First-principles data

Task: estimate the GGA-PBEsol result for antiperovskite Sc<sub>3</sub>InB in Pm-3m, cubic.
Answer: Poisson's ratio (Hill average) 0.219, longitudinal speed of sound in a polycrystal 6.048 km/s, transverse speed of sound in a polycrystal 3.628 km/s and elastic Debye temperature 440.6 K

Task: estimate the r²SCAN result for hexagonal ScFe<sub>2</sub>Co<sub>3</sub> in P6/mmm, hexagonal.
Answer: largest atomic moment 2.80 μB, magnetisation 1.39 T, size of the spin polarisation at Fermi level 48 % and lead of parallel spins over the best other order 163 meV per magnetic atom

Q: What does r²SCAN give for Ru2TiSi in Fm-3m?
A: The density is 8.72 g/cm³ and the cohesive energy is 6.45 eV/atom.

Task: estimate the r²SCAN result for 2H-LiNbS<sub>2</sub>.
Answer: electronic permittivity 11.58, lowest optical vibration at Γ 59 cm⁻¹ and highest vibration at Γ, with the longitudinal shift 460 cm⁻¹

Q: What does G₀W₀@r²SCAN, before the exciton give for chalcopyrite silver gallium sulfide in I-42d, tetragonal?
A: The calculated band gap by G0W0, before the exciton is 2.39 eV.

Q: What does r²SCAN+U+rVV10 fit to orders, mean field give for Rb4Fe3Cl12 in I4/mmm?
A: The mean-field Néel temperature by the fit to orders is 598 K.

Q: What does GGA-PBEsol give for trigonal magnesium phosphide in P-3m1, trigonal?
A: The density is 2.332 g/cm³, the mean distance to the nearest neighbour is 2.579 Å, the lattice constant a is 4.137 Å, the lattice constant c is 6.481 Å and the mean distance from the P site to its 7 nearest neighbours is 2.671 Å.
Measurements on Mg3P2 (Ia-3) find a density of 2.055 g/cm³.

Task: estimate the HSE result for monoclinic LiHoO<sub>2</sub> in P2<sub>1</sub>/c, monoclinic (remark: 4f levels left out).
Answer: calculated band gap 5.67 eV

Task: estimate the GGA-PBEsol result for rock-salt cesium chloride in Fm-3m, cubic.
Answer: volume 41.0 Å³ per atom
As measured, CsCl (Fm-3m) has a volume of 43.24 Å³/atom (diffraction).

Task: estimate the r²SCAN result for KNO3 in P63mc.
Answer: density 2.16 g/cm³, energy above competing phases -140 meV/atom and cohesive energy 3.89 eV/atom
Experimentally, KNO3 (Pnma) has a cohesive energy of 1804.1 kJ/mol (298 K). Experimentally, KNO3 (niter, orthorhombic, Pnma) has a density of 2.1 g/cm³.

Task: estimate the r²SCAN, of the electrons alone, at long wavelengths result for tetragonal Cs<sub>4</sub>MoRe<sub>2</sub>O<sub>12</sub> in I-42d, tetragonal.
Answer: refractive index 1.563 and birefringence 0.007

Task: estimate the r²SCAN+D3(BJ) result for an ultrathin sheet of InGaSSe (two layers, parallel, S over Se).
Answer: calculated smallest direct gap 1.794 eV

Task: estimate the SevenNet-0 (machine-learned potential) result for L12 Ni<sub>3</sub>Ge (at 8 GPa).
Answer: lowest optical phonon at the zone centre (negative if imaginary) 148.6 cm⁻¹

Task: estimate the r²SCAN result for monoclinic hexavanadium tridecaoxide in Cm, monoclinic (remark: the magnetic order is undecided).
Answer: largest atomic moment 0.92 μB, magnetisation 0.21 T, size of the spin polarisation at Fermi level 100 % and lead of parallel spins over the best other order 0.0 meV per magnetic atom

Q: What does GGA-PBE give for rhombohedral dicalcium nitride in R-3m, rhombohedral (at 1 GPa)?
A: The calculated band gap is 0.00 eV.

Task: estimate the GGA-PBE result for monoclinic Cs<sub>4</sub>SnO<sub>4</sub> in C2/c, monoclinic.
Answer: density 4.80 g/cm³, energy above competing phases -86 meV/atom and cohesive energy 3.50 eV/atom